Q: What does r²SCAN+D4 give for WMo2Te6 (Cm)?
A: The net spin moment is 0.00 μ_B/atom.

Task: estimate the PBEsol result for CuPt-type PtAg.
Answer: min. optical phonon freq. at Γ (imag. as negative) 77.45 cm-1, ab-plane electron-phonon resistivity at 300 K 3.735 μΩ cm, phonon-limited resistivity along the c axis at 300 K 3.686 μΩ cm, total EPC strength λ 0.188 and electron MFP at 300 K 28.38 nm

Task: estimate the r²SCAN result for BiVO4 (P4/nbm).
Answer: net spin moment 0.00 μ_B/atom

Task: estimate the phonons alone in r²SCAN, at 300 K result for MgRh4Al3 (P4/mmm).
Answer: r2SCAN electron mean free path at 300 K 75.1 nm

Task: estimate the r²SCAN result for Mn₂BeB₂ (Immm, no. 71).
Answer: theoretical density 5.82 g cm⁻³, energy relative to the most stable decomposition products 8 meV per atom, cohesion energy 4.92 eV/atom and DOS at the Fermi level 0.24 per eV per atom

Task: estimate the PBE result for Au₃TlBi₂ (P3m1, no. 156).
Answer: theoretical density 12.56 g cm⁻³, energy relative to the most stable decomposition products 27 meV per atom, cohesion energy 2.72 eV/atom and DOS at the Fermi level 0.45 per eV per atom

Q: What does HSE06 give for KAlSiS₄ (I4̄, no. 82)?
A: The computed minimum direct band gap is 5.12 eV, the theoretical density is 2.00 g cm⁻³ and the energy relative to the most stable decomposition products is 60 meV per atom.

Task: estimate the r²SCAN+rVV10 result for ordered Ga₀.₅Al₀.₅ (P3m1, no. 156).
Answer: heat of formation 0.09 eV/atom

Q: What does rev-vdW-DF2 give for alpha-cadmium(II) sulfate?
A: The theoretical density is 4.67 g cm⁻³ and the energy relative to the most stable decomposition products is -87 meV per atom.
In the lab, it shows a density of 4.69 g/cm³ (rhombic).

Q: What does PBE give for BaMg (Cmcm, no. 63)?
A: The theoretical density is 3.10 g cm⁻³, the energy relative to the most stable decomposition products is 56 meV per atom, the cohesion energy is 1.70 eV/atom and the DOS at the Fermi level is 0.99 per eV per atom.

Q: What does r²SCAN+U give for Li₃Fe₃Mo₂O₁₂ (I4̄m2, no. 119)?
A: The heat of formation is -1.87 eV/atom.

Task: estimate the HSE06 result for Cu₂ZnSnSe₃S (P1, no. 1).
Answer: V/N 22.6 Å³ per atom

Q: What does r²SCAN give for rock salt calcium sulphide?
A: The theoretical density is 2.59 g cm⁻³ and the cohesion energy is 4.98 eV/atom.
In experiments on CaS (Fm-3m), the density is 2.59 g/cm³ (cubic, 298 K) and the cohesive energy is 224.1 kcal/mol, or 4.859 eV per atom.

Q: What does HSE06 give for Zn₂GeO₄ (zinc germanate) (I4̄2d, no. 122)?
A: The computed minimum direct band gap is 3.89 eV.
In experiments on Zn2GeO4 (R-3), the band gap is 4.68 eV.

Q: What does r²SCAN give for ScAgTi2O6 (I-42m)?
A: The hole eff. mass (directional harmonic avg.) is 1.750 m_0.

Q: What does LDA give for antifluorite lithium telluride (ε = +2.4% along [111], all other strain components zero)?
A: The hole eff. mass (directional harmonic avg.) is 0.459 m_0.

Q: What does r²SCAN+rVV10 give for 3R-zirconium dichloride (R3m, no. 160) (remark: without LO-TO splitting)?
A: The highest-frequency Γ mode without LO–TO splitting is 343 cm-1.

Q: What does r²SCAN give for Ba₄SnTeS₄ (P4/nmm, no. 129)?
A: The net spin moment is 0.00 μ_B/atom.

Q: What does PBEsol give for α-magnesium bismuthide (P3̄m1, no. 164)?
A: The C44 is 13.82 GPa, the ν (Hill average) is 0.330, the polycrystalline P-wave velocity is 3.210 km/s, the transverse wave speed cT in a polycrystalline solid is 1.619 km/s and the Debye temperature derived from elastic moduli is 178.9 K.
As measured, it has a longitudinal speed of sound of 3.12 km/s (polycrystal, resonant ultrasound spectroscopy), a transverse speed of sound of 1.522 km/s (polycrystal, resonant ultrasound spectroscopy) and a Debye temperature of 175 K (single crystal, calorimetric, T^3 term of low-temperature heat capacity).

Q: What does r²SCAN+rVV10 give for Cd(NH3)2Br2 (Cmm2)?
A: The theoretical density is 3.49 g cm⁻³, the energy relative to the most stable decomposition products is -65 meV per atom and the cohesion energy is 3.17 eV/atom.

Task: estimate the r²SCAN+U result for LiV₂O₅ (Cm, no. 8) (element: Li).
Answer: hull distance of the fully Li-depleted structure 43 meV per atom

Task: estimate the PBEsol result for NaInO2 (R-3m) (remark: doubtful).
Answer: hole eff. mass (directional harmonic avg.) 1.444 m_0

Task: estimate the r²SCAN result for NbRhP (Pnma, no. 62).
Answer: theoretical density 8.85 g cm⁻³, energy relative to the most stable decomposition products -60 meV per atom, cohesion energy 6.06 eV/atom and DOS at the Fermi level 0.59 per eV per atom

Q: What does r²SCAN's bands with HSE06's correction to the gap (with spin-orbit coupling) give for CaHfBr₆ (P3̄1m, no. 162)?
A: The computed electronic band gap Eg with SOC included is 3.71 eV.